r2SCAN+rVV10 predicts that melt-quenched amorphous (ZnO)0.552(SnO2)0.406(Ga2O3)0.042 (remark: a learned potential made the glass) has a harmonic heat capacity (500 K) of 0.501 J/(g K) and a harmonic heat capacity (600 K) of 0.516 J/(g K).
Experimentally, InNbO4 (P2/c) has a volume of 11.96 Å³/atom (diffraction). r2SCAN+D3(BJ)-ATM predicts that InNbO4 [P2/c] has a volume of 12 Å³/atom.
HSE06 + spin-orbit coupling predicts that electrons in K2NiAs2 [Cmcm] has a highest power factor over relaxation time (300 K) of 14 ×10¹⁰ W/(m K² s), a highest power factor over relaxation time (600 K) of 37 ×10¹⁰ W/(m K² s) and a highest power factor over relaxation time (900 K) of 64 ×10¹⁰ W/(m K² s).
DFT-r2SCAN gives Ca2PdPt4Sb3 [P-4m2] a permittivity at 633 nm (ε1) of -4.6 and a permittivity at 633 nm (ε2) of 14.
DFT-r2SCAN gives RhPtCu3 [C2/m] a resistivity times mean free path along worst axis of 15.7 ×10⁻¹⁶ Ω m² and a spin polarisation of current of 11 %.
DFT-HSE06 gives Li5NpSe5 [C2/m] a calculated least direct gap of 0.96 eV.
r2SCAN+rVV10 gives AgAu2SiTe4 [I-42m] a bulk modulus of 59 GPa.
DFT-r2SCAN predicts that ordered SrRh2Sn0.5Ge1.5 [P-4m2] has a mean Bader basin volume (Sr) of 17.6 Å³, a mean Bader basin volume (Rh) of 21.5 Å³, a mean Bader basin volume (Sn) of 19.9 Å³ and a mean Bader basin volume (Ge) of 18.0 Å³.
r2SCAN with HSE06 band edges predicts that interstitial Li in xenotime YPO4 [I41/amd] (in the growth that favours it most) (remark: further charges may be stable) has a formation energy with Fermi level in mid gap of 0.67 eV.
DFT-r2SCAN predicts that ScPS2 [C2/c] has a mean distance from the P site to its 2 nearest neighbours of 2.180 Å.
r2SCAN+U predicts that MgNiPuO6 [C2/c] has an energy above hull of 181 meV/atom and a density of 6.91 g/cm³.
DFT-r2SCAN gives Cs2KCdF5 [Immm] a mean Bader basin volume (Cs) of 34.2 Å³, a mean Bader basin volume (K) of 23.3 Å³, a mean Bader basin volume (Cd) of 13.7 Å³ and a mean Bader basin volume (F) of 17.1 Å³.